Calculated properties

* L12 FePd3: PBEsol+SOC magnetic moment per atom 1.07 μB per atom [observed: net moment = 1.1 μB/atom (reduced to 0 K, by magnetic induction measurements)]
* anti-Ruddlesden-Popper Ca4Sb2O (I4/mmm): GW (G₀W₀@r2SCAN) calculated lowest direct bandgap 2.37 eV, quasiparticle residue at the top of the valence band 0.77, Z_CBM 0.78, calculated band gap in the presence of spin-orbit coupling 1.96 eV, calculated min. direct gap (incl. SOC) 2.20 eV
* Ta4MnNi (#97): r²SCAN absolute value of the spin moment μ_S at the Mn site (SOC included) 2.06 μB, total spin moment (SOC included) 1.46 μB per formula unit
* MnGa2TeO8 (#65): r2SCAN+U shifted to the HSE06 gap long-wavelength refractive index 2.15, electronic dielectric constant 4.64, n at 589 nm 2.24, long-wavelength Δn 0.198, Δn(589 nm) 0.224, Abbe value 18
* BaAu2Ga5 (#12): r²SCAN minimum gold–gallium bond distance d_min 2.51 Å, minimum barium–gallium bond distance d_min 3.43 Å
* potassium erbium double sulfate(021) (#14), K (out of KS) termination above O, O, K, O, S (out of KS) and S: r²SCAN K surface-atom displacement along the outward normal, referenced to the slab center -0.16 Å
* Sc2IrPt3Si4 (#115): r²SCAN Sc 3d electron count per atom (filled states) 1.8, mean energy of the filled scandium 3d states measured from the Fermi level -2.27 eV, Ir 5d electron count per atom (filled states) 8.1, mean energy of the filled iridium 5d states measured from the Fermi level -3.78 eV, Pt 5d electron count per atom (filled states) 8.9, mean energy of the filled platinum 5d states measured from the Fermi level -4.96 eV
* FrSc5S8 (#12): r²SCAN Sc 3d electron count per atom (filled states) 1.6, S 3p electron count per atom (filled states) 4.8, normalized first moment of the occupied S 3p projected density of states about the VBM -2.00 eV
* germanium diselenide (#43): r2SCAN+rVV10 and r2SCAN k²_max (thickness-shear mode) 0.4 %, maximum e_31,f of a clamped film 0.13 C m⁻², highest figure of merit for piezoelectric energy harvesting 0.3 GPa
* TiVN2 (#227): GGA-PBEsol ρ_calc 5.95 g/cm³, E_compound − E_competing phases 98 meV per atom, DOS at E_F 0.47 per eV per atom
* MoGaB4 (Immm): GGA-PBEsol ρ_calc 6.511 g/cm³, mean nearest-neighbour distance 1.945 Å, a 2.970 Å, b-axis length 5.235 Å, unit cell dimension c 6.853 Å, average of the 12 shortest interatomic distances from the Ga site 2.429 Å
* CrRu3P2 (#26), 99Ru nuclear gamma resonance (NGR) spectrum: r²SCAN average isomer shift relative to Ru metal -0.44 mm/s